DFT results

At the r2SCAN level, Ca3ZnGa2 (P4/mmm, No. 123) shows a Drude plasma frequency of 5.93 eV, a Fermi-surface rms average of vF of 8.16 ×10⁵ m/s, a resistivity–mean free path product (ρλ) of 11.9 ×10⁻¹⁶ Ω m², a smallest principal plasma frequency of 5.91 eV, a maximum plasma frequency of 5.96 eV and an electrical resistivity times electron mean free path (ρ·λ) for transport along the best axis of 11.9 ×10⁻¹⁶ Ω m².

According to PBEsol, MgCuF4 (P21/c) (remark: doubtful) has a direction-averaged hole mass mh (harmonic mean) of 7.832 m_e.

According to r2SCAN, the (100) surface of PrHo3S6 (P21/m) (ending in S over Ho, from the bulk band edges) (remark: 4f levels left out) has a CBM depth below vacuum of 4.02 eV.

At the r²SCAN+U level, NaU3O8 (P-62m, No. 189) shows an average partial charge on sodium by Bader partitioning of 0.87 e, an average partial charge on uranium by Bader partitioning of 2.89 e and an average partial charge on oxygen by Bader partitioning of -1.19 e.

At the r2SCAN level, CuGaS2 (Pmn21) (at 300 K) shows a lattice thermal conductivity (kL) of 5.4 W/m·K, a phonon thermal conductivity of the isotopically pure crystal of 5.5 W/m·K, a κ_lat (grain size 100 nm) of 2.7 W/m·K, a lattice component of thermal diffusivity of 2.7 mm²/s, a CV per unit volume of 1.99 MJ/(m³ K) and a heat-capacity-weighted phonon–phonon linewidth in per cent of frequency of 3.6. In the lab, CuGaS2 (I-42d) shows a thermal conductivity of 9.3 W/(m K) (295 K).

At the r²SCAN+rVV10 level, Li3SbSe3 (Pna2_1, No. 33) shows a K0 of 26 GPa.

At the r2SCAN level, NiInTiS3 (P21/m) shows an electronic DOS at the Fermi energy of 0.46 per eV per atom.

According to r2SCAN, Gd3AmS6 (P21/m) has a cell volume per atom of 24.2 Å³ per atom.

According to HSE06, Ni2AgAu (P2/m, No. 10) (remark: doubtful: the cell isn't fully relaxed) has a magnetic moment per atom of 0.50 μB per atom.

According to EAM (force field), Ta5Al (Cmmm, No. 65) (+1.5% uniaxial deformation along [010]) (remark: doubtful: it relaxed to a cell whose proportions differ from the given one's by over 8%) has a cell volume per atom of 18.2 Å³ per atom.

At the r²SCAN+SOC level, the (100) surface plane of HfZrN2O (I4mm, No. 107) (6.0 Å thick) shows a calculated electronic band gap of 2.76 eV.

At the r²SCAN+U level, SrMnSi2O6 (C2/c, No. 15) (for T = 300 K) shows a phonon frequency below which 50% of the heat is carried of 84 cm^-1 and a phonon frequency below which 90% of the heat is carried of 410 cm^-1.

According to r2SCAN, Sr2AgF6 (Cmce, No. 64) has a calculated Eg^dir of 2.06 eV.

According to r²SCAN+rVV10, C11H11BrN2O2 (P21) has a H–N nearest-neighbor distance of 1.01 Å, a C–H nearest-neighbor distance of 1.08 Å, an O–N nearest-neighbor distance of 1.23 Å, a C–N nearest-neighbor distance of 1.36 Å, a distance between nearest carbon atoms of 1.37 Å and a C–Br nearest-neighbor distance of 1.99 Å.

At the r2SCAN level, Al8O5(BO4)(BO3)3 (C2/m, No. 12) shows a K0 of 158 GPa.

According to r2SCAN, Li6Ir2Ga (R-3m, No. 166) has an Ir–Ga nearest-neighbor distance of 2.45 Å and a distance between nearest lithium atoms of 2.47 Å.

At the r2SCAN level, Na3TlF7 (Cm, No. 8) shows a calculated electronic band gap of 0.00 eV.

At the SevenNet-l3i5 (machine-learned potential) level, VAu5 (P2/m) (+1.5% biaxial strain in the (001) plane) shows a cell volume per atom of 17.6 Å³ per atom.

At the r2SCAN level, TiV6Al2 (C2/m, No. 12) shows a C46 of -21.2 GPa.

According to r2SCAN, Sc2SbSe (P-6m2, No. 187) has an optical reflectivity R at 450 nm of 32 %, an optical reflectivity R at 550 nm of 34 %, an optical reflectivity R at 633 nm of 35 % and an optical reflectivity R at 650 nm of 35 %.

According to r2SCAN, Ba2Pt4ZnAs3 (P-4m2, No. 115) has an unscreened intraband plasma energy of 3.99 eV, a lowest bare plasma energy over all polarisations of 3.15 eV, an energy of the lowest plasmon mode of 12.70 eV, a percentage of solar radiation absorbed by an opaque slab of 48 %, a luminous transmittance of a 10 nm thick film of 33 % and an energy width ΔE of the hyperbolic window of 0.00 eV.

At the PET-OMAD-S (machine-learned potential) level, BaCaZn2Ag2 (P-3m1, No. 164) shows a formation enthalpy of -0.25 eV per atom.

At the r²SCAN+rVV10 level, La6AsTe3S2 (C2/m, No. 12) shows an arsenic 4p band centre (filled states only, Fermi level at zero) of -2.76 eV, a n(Te 5s) per atom summed over filled states of 1.6, a tellurium 5s band centre (filled states only, Fermi level at zero) of -11.94 eV, a n(Te 5p) per atom summed over filled states of 4.4, a tellurium 5p band centre (filled states only, Fermi level at zero) of -3.62 eV and a n(S 3p) per atom summed over filled states of 4.5.

At the r2SCAN level, CaLa4Si3O13 (P6_3, No. 173) (for T = 600 K) shows a phonon frequency below which 50% of the heat is carried of 46 cm^-1 and a phonon frequency below which 90% of the heat is carried of 245 cm^-1.